crystal & space group & system & experimental value & functional & remark & result \\
\hline
In$_2$Ga$_2$AlP$_5$ & I$\bar{4}$m2 & - & - & SCAN0 & - & computed direct gap E$_g$,dir 3.076 eV \\
TlVO3 & Pbcm & - & - & r²SCAN & - & vib. free energy (50 K) 59 meV atom⁻¹; vib. free energy (100 K) 53 meV atom⁻¹; vib. free energy (200 K) 33 meV atom⁻¹; vib. free energy (298 K) 5 meV atom⁻¹; vib. free energy (600 K) -119 meV atom⁻¹; vib. free energy (1000 K) -338 meV atom⁻¹ \\
PdGeTe & P2$_1$3 & - & - & HSE & - & computed band gap 0.00 eV \\
FeScO$_3$ & Pnma & - & - & r²SCAN & - & enthalpy of formation -2.72 eV per atom \\
C$_{14}$H$_{12}$Co$_3$N$_2$O$_{12}$ & P$\bar{1}$ & - & - & r²SCAN+rVV10 & without LO-TO splitting & ω$_{max}$(Γ) 3729 cm⁻¹ \\
D019 WIr$_3$ & - & - & volume = 14.35 Å³/atom (diffraction) & r²SCAN & - & volume 14.4 Å3/atom \\
Ca2CrTaO6 & P21/c & - & - & r²SCAN+U and HSE06 & - & static dielectric constant 20.0 \\
Zr$_3$Fe$_5$P$_4$ & Pm & - & - & r²SCAN & - & volume 13.7 Å3/atom \\
InB$_5$O$_8$(OH)$_2$ & C2 & - & - & r²SCAN & - & hole mass m$_h$ at 25 degrees from [101] 7.5 m_0; hole mass m$_h$ at 12 degrees from [10$\bar{1}$] 8.1 m_0; hole effective mass along [010] 8.7 m_0 \\
CdHgSTe & Cm & - & - & r²SCAN & - & shortest S–neighbor distance in the first coordination shell 2.530 Å; longest S–neighbour distance in the first coordination sphere 2.635 Å \\
In$_5$Sn & C2/m & - & - & r²SCAN & - & ρλ product along the least favorable axis 10.1 ×10⁻¹⁶ Ω m² \\
ScHfSb & I4/mmm & (001) facet & - & r²SCAN & - & E$_{surf}$ 0.86 J/m² \\
LaAgAu$_2$ & Fm$\bar{3}$m & - & - & r²SCAN & - & ħω_p 4.96 eV; root mean square (RMS) electron velocity on the Fermi surface 7.77 ×10⁵ m/s; interconnect figure of merit ρλ 16.7 ×10⁻¹⁶ Ω m² \\
Y2TiAlC & P4/mmm & - & - & DFT-LDA & - & enthalpy of formation -0.42 eV per atom \\
NaAg$_3$ZrSe$_4$ & P$\bar{4}$3m & +1% (111) biaxial strain & - & DFT-LDA & - & volume 26.0 Å3/atom \\
HfTa3C4 & Pm-3m & - & - & r²SCAN & - & volume 11.4 Å3/atom \\
CoAu$_2$AgIn$_2$ & R3m & with the lattice vectors of PdAu$_2$AgIn$_2$ & - & BLYP & - & net spin moment 0.26 μ_B/atom \\
cubic LiF(100)/tetragonal ZrO$_2$(001) junction, coincidence cell 2 & - & - & - & r²SCAN+rVV10 & - & interface separation energy 0.550 J/m²; smallest cross-interface atomic separation 1.93 Å; interface dipole -1.10 eV \\
LaCu$_2$Si & P6$_3$/mmc & - & - & r²SCAN & - & PDOS(E$_F$) of lanthanum 5d orbitals per eV per atom of La 0.74; PDOS(E$_F$) of lanthanum 4f orbitals per eV per atom of La 0.068; PDOS(E$_F$) of copper 3d orbitals per eV per atom of Cu 0.082; PDOS(E$_F$) of silicon 3p orbitals per eV per atom of Si 0.28 \\
cubic Ag(110)/cubic CdSe(110) junction, coincidence cell 3 & - & - & - & r²SCAN+rVV10 & this method failed a lab check: work of separation & interface separation energy 0.940 J/m² \\
Zr$_2$SeS$_3$ & C2/m & point defect $\mathrm{Al_{Zr}}$, Wyckoff site 4i, x = 0.25, y = 0, z = 0.12 & - & r²SCAN+rVV10 with HSE06 band edges & further charges may be stable & (−1/0) defect level above the top of the valence band 0.18 eV; (−1/0) defect level below the bottom of the conduction band 1.16 eV \\
Lu$_2$CAt$_2$ & P$\bar{3}$m1 & for T = 300 K & - & r²SCAN+rVV10 & - & frequency below which phonons contribute 50% of κ$_L$ in 100 nm grains 56 cm⁻¹; frequency below which phonons contribute 90% of κ$_L$ in 100 nm grains 111 cm⁻¹ \\
CeIn$_2$ & Imma & - & - & r²SCAN & - & net spin moment 0.50 μ_B/atom \\
Cs$_2$SrCaF$_6$ & P4/mmm & - & - & r²SCAN with spin–orbit coupling & - & VB spin splitting 0.00 meV; coefficient α of the SOC-induced valence-band spin splitting 0.00 eV Å; conduction-band spin splitting Δ$_c$ 0.00 meV; coefficient α of the linear-in-k spin splitting in the conduction band 0.00 eV Å \\
CuAlSeS & I2$_1$2$_1$2$_1$ & point defect $\mathrm{H_{i}}$, in the growth limit that most favours this defect & - & r²SCAN with HSE06 band edges & - & E$_{form}$ (E$_F$ at midgap) 1.77 eV \\
hexagonal germania & - & $\mathrm{H_{i}}$–$\mathrm{Si_{Ge}}$ center & - & HSE & shallow levels aren't counted & most positive stable net charge 1 e \\
Ca$_3$Zn$_2$Al$_4$ & C2/m & - & - & r²SCAN & - & zinc electric field gradient (V$_{zz}$) 10.2 ×10²¹ V/m²; (V$_{xx}$ − V$_{yy}$)/V$_{zz}$ at the Zn site 0.12; unsigned quadrupole coupling constant (QCC) of Zn 30.1 MHz; highest-frequency Zn NQR line 8.99 MHz \\
AgMgGaTe$_3$ & Cm & mobile holes (h⁺) & - & HSE06 with spin–orbit coupling & - & Seebeck coefficient (1e+18 cm⁻³ doping, 600 K) 584 μV/K; Seebeck coefficient (1e+19 cm⁻³ doping, 600 K) 387 μV/K; Seebeck coefficient (1e+20 cm⁻³ doping, 600 K) 199 μV/K; Seebeck coefficient (1e+21 cm⁻³ doping, 600 K) 49 μV/K \\
Hf$_6$NiAs$_2$ & P$\bar{6}$2m & - & - & r²SCAN & - & Hf–Ni nearest-neighbor distance 2.55 Å; Hf–As nearest-neighbor distance 2.84 Å \\
DyAlO$_3$ (dysprosium aluminate) & P6$_3$/mmc & - & - & r²SCAN & - & compression modulus 193 GPa \\
CuAl & P4/mmm & - & CuAl (C2/m): volume = 14.03 Å³/atom (diffraction) & r²SCAN & - & volume 13.0 Å3/atom \\
La2MgAu4Sn & P-3m1 & 119Sn Mössbauer spectrum & - & r²SCAN & - & Sn Mössbauer isomer shift with respect to CaSnO$_3$ or SnO$_2$ 1.92 mm/s; Sn quadrupole splitting 0.72 mm/s; tin electric field gradient (V$_{zz}$) -8.69 ×10²¹ V/m²; (V$_{xx}$ − V$_{yy}$)/V$_{zz}$ at the Sn site 0.00 \\